Computed values

With r²SCAN, we obtain for Ba3Mg7Al2 (R-3m) a hull distance of 62 meV atom⁻¹, a cohesive energy (E_coh) of 2.19 eV/atom, a density of states at the Fermi energy of 0.63 per eV per atom, a Sommerfeld constant without mass enhancement of 17.8 mJ/(mol K²) and a mass density of 2.93 g/cc.

Calculations on CaNiGaSi (R3m) with r²SCAN yield a hull distance of 100 meV atom⁻¹, a cohesive energy (E_coh) of 4.09 eV/atom, a density of states at the Fermi energy of 0.38 per eV per atom, a Sommerfeld constant without mass enhancement of 3.60 mJ/(mol K²) and a mass density of 4.44 g/cc.

With PBEsol+DMFT, we obtain for TaWMo2Si8 (Pmmm) a γ of 6.52 mJ/(mol K²).

With PBEsol+DMFT, we obtain for CaCo2Ge2 (I4/mmm) (on the lattice of CaCo2Sn2) a γ of 26.060 mJ/(mol K²).

With r²SCAN, we obtain for MgMnN2 (R-3m) a vibrational contribution to the entropy at 50 K of 0.8 J/(mol K), a vibrational contribution to the entropy at 100 K of 6.0 J/(mol K), a vibrational contribution to the entropy at 200 K of 28.4 J/(mol K), a vibrational contribution to the entropy at 298 K of 52.4 J/(mol K), a vibrational contribution to the entropy at 600 K of 110.0 J/(mol K) and a vibrational contribution to the entropy at 1000 K of 158.0 J/(mol K).

With r²SCAN, we obtain for AgPdIrO6 (P-31c) a hull distance of 72 meV atom⁻¹, a cohesive energy (E_coh) of 3.92 eV/atom, a density of states at the Fermi energy of 0.24 per eV per atom, a Sommerfeld constant without mass enhancement of 5.04 mJ/(mol K²), a mass density of 7.82 g/cc and a formation enthalpy with spin-orbit coupling of -0.476 eV/atom.

Calculations on Ti3NiN (Cmcm) with PBEsol+DMFT yield a γ of 8.420 mJ/(mol K²).

With PET-OMAD-S (machine-learned potential), we obtain for Sc4YN5 (I4/m) an entropy at 298.15 K of 166.6 J/(mol K).

With r²SCAN, we obtain for TiNb2Sn (Ama2) a hull distance of 37 meV atom⁻¹, a cohesive energy (E_coh) of 5.46 eV/atom, a density of states at the Fermi energy of 1.27 per eV per atom, a Sommerfeld constant without mass enhancement of 11.96 mJ/(mol K²), a mass density of 7.94 g/cc and a formation enthalpy with spin-orbit coupling of -0.256 eV/atom.

With r2SCAN, harmonic, at constant volume, we obtain for Fe2P-type Pd2Ge a C_V(298 K) from r2SCAN harmonic phonons of 71.7 J/(mol K).

Calculations on LiScP2O7 (P2_1) with r²SCAN yield a heat capacity C_v at 50 K of 21 J/(mol K), a heat capacity C_v at 100 K of 64 J/(mol K), a heat capacity C_v at 200 K of 133 J/(mol K), a heat capacity C_v at 298 K of 176 J/(mol K), a heat capacity C_v at 600 K of 235 J/(mol K) and a heat capacity C_v at 1000 K of 258 J/(mol K).

With PBEsol+DMFT, we obtain for tetragonal Cr2B a γ of 7.707 mJ/(mol K²). In experiments on Cr2B (Fddd), the Sommerfeld coefficient is 11.1 mJ/(mol K²) (from 2 to 10 K, from the heat capacity, on a polycrystal).